DFT results

When Cu₄CaGe (F-43m, #216) is calculated with DFT (r2SCAN), the electrons per atom (filled shells, Cu 3d) is 9.8, the band centre from the valence band top (filled shells, Cu 3d) is -2.96 eV, the electrons per atom (filled shells, Ge 4s) is 1.7, the band centre from the valence band top (filled shells, Ge 4s) is -8.35 eV, the electrons per atom (filled shells, Ge 4p) is 3.6 and the band centre from the valence band top (filled shells, Ge 4p) is -2.79 eV. When the (0 1 0) surface of ZnNi₃La₃ (Cmcm, #63) (terminated by 2 La over Ni) is calculated with DFT (r2SCAN), the outer atoms move out from slab middle (La) is -0.39 Å. When Al₂Ir₂Co₃Ti (P-4m2, #115) is calculated with DFT (r2SCAN), the volume is 13.0 Å³/atom. When Cu(CO)(HSO₄) (P2₁/c, #14) is calculated with r2SCAN+rVV10, the mean electron mass is 4.30 m_e. We ran DFT (r2SCAN) on ZnCo₄Fe (Cmmm, #65) and found that its bulk modulus is 178 GPa. When CuGdSrTe₂Se (Cmcm, #63) is calculated with hybrid DFT (HSE06), the calculated least direct gap is 1.65 eV and the calculated band gap with spin-orbit coupling is 1.06 eV. We ran hybrid DFT (HSE06) on NbSrKSe₄ (P2₁/m, #11) and found that its calculated band gap is 2.35 eV. We ran DFT (r2SCAN) on Pt₄Sr₂Ge₃P (P-4m2, #115) and found that its electrons per atom (filled shells, P 3p) is 3.8 and its band centre from the Fermi level (filled shells, P 3p) is -4.30 eV. When a S antisite on the Se site in Ge₂SeS (P2₁/m, #11) (under the most favorable growth conditions for the defect) is calculated with r2SCAN+rVV10 with HSE06 band edges (remark: Its formation energy is below zero at every Fermi level, so either the crystal takes up this defect in bulk, or a competing phase that would limit it isn't listed), the formation energy with Fermi level at valence band top (charge 0) is -0.11 eV and the formation energy with Fermi level at valence band top (charge -2) is 3.09 eV. When SnZnAg₂Te₃S (Cm, #8) is calculated with r2SCAN+rVV10, the mean phonon frequency (Ag) is 78 cm-1, the mean phonon frequency (Zn) is 130 cm-1, the mean phonon frequency (Sn) is 129 cm-1, the mean phonon frequency (Te) is 108 cm-1 and the mean phonon frequency (S) is 243 cm-1. We ran DFT (r2SCAN) on Cr₈MoTa₃ (P3m1, #156) and found that its nearest neighbours (Cr–Cr) is 2.38 Å, its nearest neighbours (Mo–Cr) is 2.79 Å and its nearest neighbours (Ta–Cr) is 2.79 Å. We ran DFT (r2SCAN) on Bi₂GaBa (C2/m, #12) and found that its net moment is 0.00 μB/atom. We ran DFT (r2SCAN) on LaCo2PN (Cmcm) and found that its net moment is 0.00 μB/atom. When demicheleite-(I) (BiSI) (at the r2SCAN+rVV10 geometry) is calculated with PBE0 (remark: it relaxed far from the starting structure), the calculated least direct gap is 3.13 eV. Measurements on BiSI (Pnma) find a smallest direct gap of 1.63 eV (room-temperature photoluminescence peak). When SnCd₂GeO₆ (R3, #146) (temperature: 300, bands: hse06, carriers: electrons, doping: 19) is calculated with derived from HSE06 and from r2SCAN's bands fitted to HSE06's (with spin-orbit coupling), the calculated band gap with spin-orbit coupling is 3.02 eV. When V4CrAl3 (Pmmn) is calculated with DFT (r2SCAN), the net moment is 0.00 μB/atom. When a neutral O vacancy in HfZr3O8 (I-42m) is calculated with DFT (r2SCAN), the change of the net moment by a vacancy is 0.00 μB. When CoOs3 (I4/mmm) is calculated with DFT (r2SCAN) (remark: the magnetic order is undecided), the net moment is 0.00 μB/atom. When Zn₃BeO₄ (I-42m, #121) (under 5 GPa pressure) is calculated with SevenNet-0 (machine-learned potential), the lowest optical phonon at the zone centre (negative if imaginary) is 137.6 cm⁻¹. When the (1 1 4) surface of ZnHgGeS₄ (I-4, #82) is calculated with DFT (r2SCAN), the surface energy is 0.53 J/m2. We ran r2SCAN+U on FeCo₂O₄ (Imma, #74) and found that its magnetisation is 0.33 T. Experimentally, FeCo2O4 (spinel, Fd-3m) has a saturation moment per atom of 0.143 μB. We ran DFT (r2SCAN) on Ga₃Rh₂MnTi₃ (P-62m, #189) and found that its shear modulus is 72.3 GPa, its Young's modulus is 190 GPa, its Poisson ratio is 0.32, its density is 7.86 g/cm³, its hydrostatic bulk modulus is 170 GPa and its universal anisotropy index is 0.25. We ran HISS+SOC on Ba₄As (Pm-3m, #221) and found that its density of states within about 0.2 eV of the Fermi level is 0.981 states/eV per atom. We ran DFT (PBEsol) on Fe₂Mo₂V₂Si₅ (Ibam, #72) (remark: the magnetic order is undecided) and found that its largest atomic moment is 1.17 μB, its magnetisation is 0.00 T, its size of the spin polarisation at Fermi level is 0.00 % and its lead of parallel spins over the best other order is -2 meV per magnetic atom.